First-principles data

MgIn2Se4 [No. 2] / r²SCAN+rVV10 / electrons per atom (filled shells, In 5s) 1.0 / band centre from the valence band top (filled shells, In 5s) -5.76 eV / electrons per atom (filled shells, In 5p) 1.6 / electrons per atom (filled shells, Se 4p) 4.7 / band centre from the valence band top (filled shells, Se 4p) -1.91 eV
LaCoNi [No. 187], Au substitutional on Co, 1 out of 8 / DFT-HSE06 / density of states within about 0.4 eV of the Fermi level 0.407 states/eV per atom
SnSi7 [No. 25] / DFT-HSE06 / volume 21.6 Å³/atom
Zr4CO [Pnc2] / DFT-r2SCAN / superconducting gap 0.67 meV / gap spread 23 % / London penetration depth 110 nm / coherence length 42 nm / Sommerfeld coefficient with phonon enhancement 15 mJ/(K² mol of formula units) / states of both spins at Fermi level 0.62 per eV per atom
AuCd2Ga [No. 160], at the lattice parameters of AuIn2Ga / DFT-PBEsol / resistivity times mean free path, ρλ (in the basal plane) 10.94 10⁻¹⁶ Ω m² / resistivity times mean free path, ρλ (along c) 10.54 10⁻¹⁶ Ω m²
Ga2TeS2 [No. 9] / r²SCAN+rVV10 / isochoric specific heat at 298 K 0.345 J/(g K)
Pb4Bi2S7 [No. 166] / r²SCAN shifted to the HSE06 gap with spin–orbit coupling / calculated onset above band gap 0.00 eV / onset of direct absorption at 10 per μm 1.50 eV / direct absorption at 589 nm 34 per μm / efficiency of an ideal solar cell 0.5 μm thick by direct absorption 15.9 %
Cu2HgSiTe3S [No. 8], La substitutional on Hg / r²SCAN+rVV10 with HSE06 band edges / transition level above valence band (+1/0) 0.78 eV / transition level below conduction band (+1/0) 0.01 eV
MgAgCu2 [No. 123] / DFT-PBEsol / resistivity times mean free path, ρλ (mean over directions) 7.721 10⁻¹⁶ Ω m² / resistivity times mean free path, ρλ (in the basal plane) 7.617 10⁻¹⁶ Ω m² / resistivity times mean free path, ρλ (along c) 7.939 10⁻¹⁶ Ω m² / Poisson's ratio (Hill average) 0.331 / longitudinal speed of sound in a polycrystal 4.617 km/s / transverse speed of sound in a polycrystal 2.320 km/s
Ba9SrTi10O30 [P4] / DFT-HSE06 / calculated band gap 3.37 eV
Nb2Fe3Ga [No. 194] / DFT-r2SCAN / electrons per atom (filled shells, Nb 4d) 4.3 / band centre from the Fermi level (filled shells, Nb 4d) -2.26 eV / electrons per atom (filled shells, Fe 3d) 6.7 / band centre from the Fermi level (filled shells, Fe 3d) -2.67 eV / electrons per atom (filled shells, Ga 4s) 1.2 / band centre from the Fermi level (filled shells, Ga 4s) -7.56 eV
CsCl-type SrS / DFT-r2SCAN / shear modulus 24.1 GPa / Young's modulus 63.2 GPa / Poisson ratio 0.31 / density 4.08 g/cm³ / hydrostatic bulk modulus 56.4 GPa / universal anisotropy index 9.9; vs observed: SrS (Fm-3m): bulk modulus 58 GPa (powder); SrS (cubic, Fm-3m): density 3.7 g/cm³ (288 K)
CaCuN [P42/mmc], Cu vacancy, in the growth that favours it most / r²SCAN with HSE06 band edges / formation energy with Fermi level in mid gap 1.47 eV
La8Sn5Sb [I-4] / DFT-r2SCAN / mean Bader charge (La) 1.36 e / mean Bader charge (Sn) -1.84 e / mean Bader charge (Sb) -1.73 e
MgZnO2 [R-3m] / DFT-r2SCAN / electron Frohlich coupling 1.55 / electron polaron binding 117 meV / electron polaron mass 0.40 m_e / hole Frohlich coupling 3.87 / hole polaron binding 302 meV / hole polaron mass 6.0 m_e
LiInO2 [No. 166] / r²SCAN+rVV10 / energy of formation -2.01 eV/atom
BeHg2SeTe2 [No. 44] / DFT-r2SCAN / calculated smallest direct gap 0.347 eV
Ag2SiTe3 [No. 36], electron carriers / r²SCAN with spin–orbit coupling (remark: The undoped crystal's own electrons and holes change the coefficient by 10 μV/K or more up to 10¹⁹ per cm³ at 900 K, and the second set's often at heavier doping and lower temperature too. Those values hang on the gap, and on giving electrons and holes the same relaxation time. r2SCAN usually makes a gap too narrow. HSE06 gives these bands a gap of 1.12 eV) / highest power factor over relaxation time (300 K) 12 ×10¹⁰ W/(m K² s) / highest power factor over relaxation time (600 K) 24 ×10¹⁰ W/(m K² s) / highest power factor over relaxation time (900 K) 31 ×10¹⁰ W/(m K² s)
AsFCl2 [No. 8], pressurized to 3 GPa / HSE06+D3(BJ) / calculated band gap 4.34 eV
ThRh3(110)/BiFeO3(11-20) interface / r²SCAN+rVV10 with HSE06 band edges (remark: this method failed a lab check: a barrier's change between two metals on one substrate) / electron barrier 1.36 eV / hole barrier 2.02 eV
Fe4Pt5 [No. 139] / DFT-r2SCAN / mean Bader basin volume (Fe) 10.8 Å³ / mean Bader basin volume (Pt) 16.9 Å³
alpha-alane (AlH3) / DFT-r2SCAN / electron Frohlich coupling 0.876 / electron polaron binding 124 meV / electron polaron mass 0.40 m_e / hole Frohlich coupling 2.42 / hole polaron binding 349 meV / hole polaron mass 3.8 m_e
ZnIn2O4 [No. 74], at the lattice parameters of ZnGa2O4 / HSEsol / calculated smallest direct gap 2.706 eV
(101) CaAuGa6 surface [No. 123], Ga termination above Ga and Ga and, on the other side, Ca termination above Ga / DFT-r2SCAN / mean surface energy 0.79 J/m² / mean tensile surface stress averaged over directions 1.3 N/m
Si4GeSn3 [No. 3] / PET-OMat-S (machine-learned potential) / volume 26.2 Å³/atom
SrLa2SnO6 [No. 146] / DFT-r2SCAN / field gradient Vzz (Sr) 5.11 ×10²¹ V/m² / field gradient's asymmetry (Sr) 0.00 / quadrupole coupling size (Sr) 37.7 MHz / highest NQR line (Sr) 6.28 MHz / field gradient Vzz (Sn) 1.25 ×10²¹ V/m² / field gradient's asymmetry (Sn) 0.00
rock-salt GeSe [Fm-3m] / HSE06 with spin–orbit coupling / undoped Seebeck coefficient with scattering by density of states (300 K) 248 μV/K / undoped Seebeck coefficient with scattering by density of states (600 K) 154 μV/K / undoped Seebeck coefficient with scattering by density of states (900 K) 118 μV/K
YScIn2Te4 [No. 10] / r²SCAN+rVV10 / bulk modulus 34 GPa
NaCl-type CeN / rev-vdW-DF2 / spin moment of Ce 0.28 μB
Mg5Hf [No. 123] / DFT-r2SCAN / energy of formation 0.05 eV/atom
BaFe2As2 [I4/mmm], (101) surface, ending in As over Fe / DFT-r2SCAN / outer atoms move out from slab middle (As) 0.02 Å
BaGeB2S6 [No. 1] / DFT-r2SCAN / highest polar longitudinal frequency 710 cm-1